vdW-DF predicts that CsCl-type RuTi has a density of states within about 0.4 eV of the Fermi energy of 0.327 states/eV per atom.

HSE06@PBE predicts that a sheet of BiSnSbTe4 (uniaxially strained in-plane by +3%, normal to a shortest lattice vector) has a calculated band gap E_g of 0.82 eV.

HSE06 predicts that Ba2NbSbO6 (R3) has a calculated band gap E_g of 3.27 eV.

r2SCAN predicts that KNaBi2O6 (R3) has a volume of 14.0 Å³/atom.

PBEsol on HSE06 bands + SOC predicts that zinc-blende SiGe (-0.5% equibiaxial strain in (001)) has an isotropically averaged electron mobility μ_e at 300 K of 1075 cm²/Vs, an electron mobility (strain-plane average, 300 K) of 867.6 cm²/Vs, a 300 K electron mobility, perpendicular to the plane of strain of 1491 cm²/Vs, a directionally averaged hole mobility at 300 K of 1908 cm²/Vs, an in-plane averaged hole mobility μ_h (strained plane, T = 300 K) of 2035 cm²/Vs and a mobility of holes along the normal to the strained plane at T = 300 K of 1653 cm²/Vs.

VASP (PBEsol with hybrid band edges) gives GaN (dopant: Mg, doping density: 10^15.8/cm³, growth: 1400 °C at anion share 1) an acceptor ionization energy E_A of 0.529 eV.

PBEsol predicts that a sheet of Si2AsP has an E_vac − E_CBM of 3.96 eV.

r2SCAN gives NaAuSe2 (P21/c) a r2SCAN high-frequency relative permittivity of 8.75.

HSE06 predicts that Na4Mg4Bi3Sb (P4mm) has a calculated band gap E_g of 0.99 eV.

Experiment gives Eu2GeSe4 (P21) an ordered moment of 6.92 μB (for Eu, 2.2 K, saturation magnetisation at 5.5 T). r2SCAN gives Eu2GeSe4 (P21) a largest atomic magnetic moment of 6.88 μ_B, a μ_0M of 0.83 T and a lowest energy among non-FM spin configurations, referenced to FM of 1 meV per magnetic atom.

r2SCAN gives Nb2CaSrO6 (Pmn21) a second-highest principal plasma energy divided by the highest of 0.96, a mean interband contribution to Im ε between 800 and 2500 nm of 1.5, a volume-normalized absorption cross-section of a small spherical particle in water, averaged over λ = 700–1350 nm of 46.4 μm² per μm³ and a volume-normalized absorption cross-section of a small spherical particle in water, averaged over λ = 400–700 nm of 9.5 μm² per μm³.

r2SCAN gives OsAlGe (P4mm) a volumetric mass density of 9.82 g/cc, a decomposition energy (negative if stable) of 133 meV per atom, a cohesive energy E_c of 5.41 eV per atom and an electronic density of states at the Fermi level N(E_F) of 0.31 per eV per atom.

r2SCAN predicts that ScRb2F5 (P4/mmm) has a mean energy of the filled rubidium p states of -7.03 eV.

PBEsol gives hcp titanium (-1.2% equibiaxial strain in (0001)) a lattice strain perpendicular to the (0001) planes of 1.056 %.

As measured, Sr2FeMoO6 (double perovskite, P4/mmm) has a density of 5714 kg/m³. r2SCAN+U gives Sr2FeMoO6 (I4/mmm) a volumetric mass density of 5.69 g/cc, a decomposition energy (negative if stable) of 8 meV per atom and an electronic density of states at the Fermi level N(E_F) of 0.16 per eV per atom.

r2SCAN predicts that Zr4AsSBr4 (P-3m1) has a degree of current spin polarization (negative when minority-spin dominated) of 0.0 %, a minimum directional plasma frequency of 0.14 eV, a largest plasma energy ħω_p along any direction of 4.89 eV, a resistivity scaling figure of merit ρ_0 × λ of 21.9 10⁻¹⁶ Ω m², a minimum ρλ over the transport axes of 14.6 10⁻¹⁶ Ω m² and a v_F (rms) of 6.82 10⁵ m/s.

r2SCAN gives AgGe2SbTe4 (R-3m) a volumetric mass density of 6.62 g/cc and a cohesive energy E_c of 2.82 eV per atom.

MACE-MPA-0 (machine-learned potential) predicts that Sn2YKO6 (Fm-3m) has a lowest optical phonon frequency at Γ (imaginary shown as negative) of -285.3 1/cm.

In experiments on HfPtSi (Pnma), the volume is 15.91 Å³/atom (diffraction). PET-OMAD-S (machine-learned potential) gives HfPtSi (Pnma) a volume of 15.8 Å³/atom.

In the lab, Li2GeF6 (P321) shows a volume of 10.48 Å³/atom (diffraction). r2SCAN+rVV10 predicts that Li2GeF6 (P42/mnm) has a volume of 9.9 Å³/atom.

r2SCAN predicts that Ca4Sr5C9S3 (P21) has a magnetization M of 0.00 μB per atom.

the learned potential PET-MAD gives PbIBr (Pnma) an energy of the lowest competing structure found relative to the crystal (both relaxed with a machine-learned potential only) of -15 meV per atom.

r2SCAN predicts that NbBO4 (I41/amd) has a high-frequency dielectric constant of 5.47, a frequency of the lowest Γ-point optical mode of 150 1/cm, a highest Γ-point phonon frequency including LO–TO splitting of 1143 1/cm and an average frequency of the IR-active modes of 374 1/cm.

r2SCAN predicts that TaAlCa2O6 (R-3) (temperature: 300, grain: 20) has a r2SCAN-BTE phonon thermal conductivity at 300 K, maximised over all directions of 2.44 W/m·K, an average LTC at 300 K excluding isotope scattering, from r2SCAN Boltzmann transport calculations of 2.41 W/m·K, a r2SCAN BTE 4ph share of heat-carrying phonon scattering at T = 300 K of 23 % and a Λ_50 at 300 K (phonon BTE, r2SCAN) of 1.2 nm.

r2SCAN predicts that Ba2H3I (P-3m1) has a volumetric mass density of 4.71 g/cc, a decomposition energy (negative if stable) of -13 meV per atom and a cohesive energy E_c of 3.11 eV per atom.

Experimentally, CsH2PO4 (monoclinic, P21/m) has a density of 3.2 g/cm³. r2SCAN predicts that CsH2PO4 (caesium dihydrogen phosphate) (Fdd2) has a volumetric mass density of 3.21 g/cc, a decomposition energy (negative if stable) of -15 meV per atom and a cohesive energy E_c of 4.47 eV per atom.

r2SCAN+rVV10 predicts that RuAsP (Pmn21) has a ΔE_f of -0.58 eV per atom.

PBE+D3(BJ) gives a sheet of Cr2S2Se (parallel-stacked bilayer, S on top of S) (remark: doubtful: the reference from which the result counts may be unsound) a binding energy per unit area between the two layers of 0.507 J/m^2.

PBEsol predicts that Sr2AsI (R-3m) has a lowest optical phonon frequency at Γ (imaginary shown as negative) of 58.85 1/cm, a direction-averaged lattice contribution to the thermal conductivity at 300 K of 1.543 W/m·K, a lattice thermal conductivity κ_⊥ (normal to c) at 300 K of 1.767 W/m·K, a κ_L along the c axis at 300 K of 1.095 W/m·K and a direction-averaged lattice contribution to the thermal conductivity at 300 K with every element isotopically pure of 1.544 W/m·K.

derived from our DFT code (HSE06) and from r2SCAN's bands fitted to HSE06's (with spin-orbit coupling) predicts that cubic dilithium sulfide has a bandgap calculated with spin–orbit coupling (SOC) of 4.30 eV.

r2SCAN predicts that RuZrGe (Ima2) has a ΔE_f of -0.85 eV per atom.

r2SCAN gives Bi3In4Cd2 (R-3m) a volumetric mass density of 8.54 g/cc, a cohesive energy E_c of 2.05 eV per atom and an electronic density of states at the Fermi level N(E_F) of 0.397 per eV per atom.